Calculated properties

Compound  Space group  Case  Method  Mean atomic volume [Å^3/atom]  lab value
ordered Cs0.5Rb0.5PbI3  Pmn2_1  -  LDA  40  -
stannite-type Cu2HgSiTe4  -  +1% uniaxial strain along [100]  HSE06  28  -
Sc3ZrSb2  P-4m2  -  r2SCAN  23  -
MgNbVIr3Sb3  Cm  -  r2SCAN  19  -
ScTi3N4  Cmmm  -  HSE06  10  -
Ta3VW  C2/m  -  r2SCAN  17  -
Cs2AgScCl6  Fm-3m  -  r2SCAN  29  -
Ba5Nb3O13  P6_3/m  -  PBEsol  19  -
Ge5C  I-4m2  -  GFN1-xTB (tight binding)  20  -
MnCo5Al4  R-3m  -  r2SCAN  11  -
Ni2AuCuSn4  P-31m  -  PET-OMat-S (machine-learned potential)  19  -
Pd3Sb  I4/mmm  -  r2SCAN  16  -
ScAl4P3Se3  Pmm2  -  r2SCAN  24  -
TaMoS4  P-6m2  -  rev-vdW-DF2  19  -
Cs2Li2USe4  C2/m  -  r²SCAN+rVV10  29  -
Cs2AcPu3O12  C2/m  -  r²SCAN+U  18  -
ordered Hf0.5Ti0.5SnS4  C2/m  +2.4% biaxial strain in the (001) plane  PBEsol  23  -
vacancy-ordered double perovskite cesium hexachloroplatinate(IV)  -  -  TPSS  34  volume = 29.41 Å³/atom (diffraction)
C8H8O6Zn  C2/c  -  r²SCAN+rVV10  9  volume = 9.61 Å³/atom (100 K, diffraction)
cotunnite (PbCl2)  Pnma  -  r²SCAN+D4  26  volume = 25.91 Å³/atom (diffraction)
Sr5Ge2N6  C2/c  -  r2SCAN  17  -
HfVAs  Pnma  -  r2SCAN  16  -
Ir8Pd3Hg4Ga3Al6  Pmm2  -  r2SCAN  15  -
ordered Ga2SiTe0.5Se0.5  I-4  -  HSE06  25  -
ordered Sr2Ge0.5Si0.5  R-3m  -  r2SCAN  37  -
TiPdCu2  Pmmn  -  PBEsol  13  -
Cu2GaGe  P-3m1  -  r2SCAN  15  -
Ta12NbO33  C2  -  r2SCAN  14  -
SrAgAl3  I4mm  -  r2SCAN  22  -
LuPdGa  Pnma  -  r²SCAN+rVV10  18  -
Rb2AuF  R-3m  -  SG4  30  -
NbNi4  I4/m  -  MACE-MPA-0 (machine-learned potential)  12  -